Simulation summary

When Sc3MgCu2 [P4/mmm] is calculated with r2SCAN, the formation enthalpy is -0.20 eV/atom.
When Rb3CaMn2Br9 [P-3m1] is calculated with r2SCAN+U+rVV10, the size of the Mn NMR quadrupolar coupling C_Q is 0.684 MHz and the frequency of the uppermost Mn NQR line is 0.205 MHz.
We ran r2SCAN with spin–orbit coupling on NbVMnNi9 [R3m] and found that its total spin magnetisation (μ₀M_spin) is 0.44 T.
When ordered Ge0.5Si2.5C [Amm2] (at 3 GPa) is calculated with r2SCAN, the minimum optical phonon frequency ω_min at the Γ point (imaginary modes negative) is 86.34 cm^-1.
We ran r2SCAN with spin–orbit coupling on positive charge carriers (holes) in D022 TaAl3 (remark: The undoped crystal's own electrons and holes change the coefficient by 10 μV/K or more up to 10²¹ per cm³ at 300 K, up to 10²¹ at 600 K and up to 10²¹ at 900 K, and the second set's often at heavier doping and lower temperature too. Those values, of which some even have their sign reversed, hang on the overlap, and on giving electrons and holes the same relaxation time. HSE06 gives these bands no gap) and found that its peak τ-scaled power factor σS²/τ at room temperature is 8.0 ×10¹⁰ W/(m K² s), its peak τ-scaled power factor σS²/τ at 600 K is 12 ×10¹⁰ W/(m K² s) and its peak τ-scaled power factor σS²/τ at 900 K is 13 ×10¹⁰ W/(m K² s).
We ran HSE06 on Ba6SeS3Cl2 [C2/m] and found that its calculated VBM–CBM gap is 0.00 eV.
We ran mBEEF on the (100) surface plane of ordered Mg0.2Cd0.8S [I-4m2] (film 6.2 angstroms in thickness) and found that its surface electron affinity χ is 3.86 eV.
We ran r2SCAN on Ni4PdPt [C2/m] and found that its second-order elastic constant C44 is 83.8 GPa, its second-order elastic constant C55 is 67.0 GPa, its second-order elastic constant C66 is 97.7 GPa, its second-order elastic constant C15 is 31.8 GPa, its second-order elastic constant C25 is -24.2 GPa and its second-order elastic constant C35 is 1.1 GPa.
We ran r2SCAN on Pt2AlSi3 [P-4m2] and found that its average interband ε_2 from 800 to 2500 nm is 22.0, its ⟨σ_abs⟩/V over the 700–1350 nm band for a small sphere in H₂O is 7.8 μm² per μm³ and its ⟨σ_abs⟩/V over the 400–700 nm band for a small sphere in H₂O is 22.0 μm² per μm³.
When positive charge carriers (holes) in Rb2CO3 [P2_1/c] is calculated with r2SCAN with spin–orbit coupling (remark: The holes are so heavy that they may hop rather than move in bands, which the calculation assumes), the Seebeck coefficient S at room temperature and doping concentration 1e+18 cm⁻³ is 778 μV/K, the Seebeck coefficient S at room temperature and doping concentration 1e+19 cm⁻³ is 579 μV/K, the Seebeck coefficient S at room temperature and doping concentration 1e+20 cm⁻³ is 381 μV/K and the Seebeck coefficient S at room temperature and doping concentration 1e+21 cm⁻³ is 181 μV/K.
When ZnGa2O4(110) deposited on ZnRh2O4(110), lattice match 2 is calculated with r2SCAN+rVV10, the ideal work of separation is 4.35 J m-2, the minimum interfacial distance is 1.98 Å and the potential step due to the interface dipole is -0.136 eV.
When ordered CoPTe0.625Se0.375 [P1] (under biaxial strain of -3% in the (001) plane, other dimensions fixed) is calculated with PBEsol, the calculated VBM–CBM gap is 0.32 eV.
When Y4In2O [P2_1/m] is calculated with r2SCAN, the formation enthalpy is -1.30 eV/atom.
We ran r2SCAN on NaEuAg2In4 [Amm2] and found that its local magnetic moment on Eu is 6.85 Bohr magnetons.
When Ir32O [P-43m] (NM calculation) is calculated with r2SCAN, the average volume per atom is 14.1 Å3/atom.
We ran r2SCAN on La6Rh3Pd [P21/m] and found that its NN La–Rh separation is 2.79 Å and its NN La–Pd separation is 3.03 Å.
We ran r2SCAN on LaFeGa4 [Pmma] and found that its shear modulus of elasticity is 44.6 GPa, its Young's modulus is 112 GPa, its Poisson ratio is 0.25, its density is 7.13 g/cc, its bulk modulus under hydrostatic loading is 75.4 GPa and its universal anisotropy index A^U is 0.41.
When ScZn2SbS5O [P1] is calculated with r2SCAN, the effective mass of electrons is 1.83 m_0.
We ran r2SCAN with HSE06 band edges on Li on Be's site in La3BeAlS7 [P63] and found that its ZPL energy for electron capture by the 0 charge state is 2.44 eV, its Franck–Condon shift for electron capture at charge 0 is 0.74 eV, its avg. phonon energy (e⁻ capture at q = 0) is 29 meV, its lower bound to the Huang-Rhys S factor for electron capture at a centre in charge state 0 is 25.6, its classical barrier for nonradiative electron capture in the 0 charge state is 0.98 eV and its free-to-bound emission peak (radiative electron capture, initial q = 0) is 1.71 eV.
When Cs3BaSr2Cl9 [P-3m1] is calculated with r2SCAN+rVV10, the calculated VBM–CBM gap is 5.50 eV.
We ran r2SCAN+rVV10 with HSE06 band edges on the GdTaO4(001)/AlAs(110) heterointerface (remark: 4f levels left out) and found that its E_v(GdTaO4) - E_v(AlAs) is -3.67 eV and its E_c(GdTaO4) - E_c(AlAs) is -0.05 eV.
When Dy(Mg) in MgGe2O5 [P-1] (growth conditions giving the lowest defect formation energy) is calculated with r2SCAN with HSE06 band edges (remark: further charges may be stable), the formation energy in the +1 charge state with the Fermi level at the valence band maximum is -2.49 eV and the formation energy in the -1 charge state with the Fermi level at the valence band maximum is 7.08 eV.
When ScAl4As5 [I-4] is calculated with HSE06, the calculated smallest valence-to-conduction band gap at the same k-point is 2.510 eV.
We ran r2SCAN on the 119Sn Mössbauer spectrum of La2SnGe [P21/m] and found that its δ_IS (Sn, rel. to CaSnO3 or SnO2) is 1.97 mm/s, its Sn quadrupole splitting is 1.56 mm/s, its electric field gradient (EFG) V_zz at tin nuclei is -17.9 ×10²¹ V/m² and its asymmetry parameter of the electric field gradient at Sn is 0.55.
We ran r2SCAN on Ca6PdPt5 [Cmmm] and found that its real part of the dielectric constant at a wavelength of 633 nm is -16 and its imaginary dielectric function ε_2(633 nm) is 13.
When amorphous Ge25Se63Te12 is calculated with r2SCAN+rVV10 (remark: a learned potential made the glass; this method failed its lab check; its conductivities tend to be low), the κ_AF at 600 K is 0.137 W/mK.
We ran r2SCAN on MgZn10Ga2 [Fmmm] and found that its plasma frequency ω_p is 6.72 eV, its r.m.s. Fermi speed is 10.6 ×10⁵ m/s, its ρ_0λ product is 12.2 ×10⁻¹⁶ Ω m², its ħω_p,min is 6.03 eV, its largest principal value of ω_p is 7.84 eV and its ρλ along the most favorable axis is 9.77 ×10⁻¹⁶ Ω m².
When tetragonal InTe [I4/mcm] is calculated with LDA, the average volume per atom is 29.5 Å3/atom. When InTe (Fm-3m) is measured, the volume is 29.22 Å³/atom (diffraction).
We ran r2SCAN on KNaGdNbO5 [P4/nmm] and found that its avg. on-site spring constant k of K is 33 N/m, its avg. on-site spring constant k of Na is 84 N/m, its avg. on-site spring constant k of Gd is 179 N/m, its avg. on-site spring constant k of Nb is 642 N/m and its avg. on-site spring constant k of O is 195 N/m.
When Cs3As [Fm-3m] is calculated with r2SCAN, the formation enthalpy is -0.39 eV/atom.
When Sc5Mg24 [I-43m] is calculated with r2SCAN, the g(E_F) is 0.60 per eV per atom.
We ran r2SCAN+rVV10 with HSE06 band edges on Va(N) in Zn(NH3)CO3 [Pna2_1] (μ_i fixed by the host's decomposition phases) and found that its formation energy in the +1 charge state with the Fermi level at the valence band maximum is 0.24 eV and its formation energy in the 0 charge state with the Fermi level at the valence band maximum is 3.85 eV.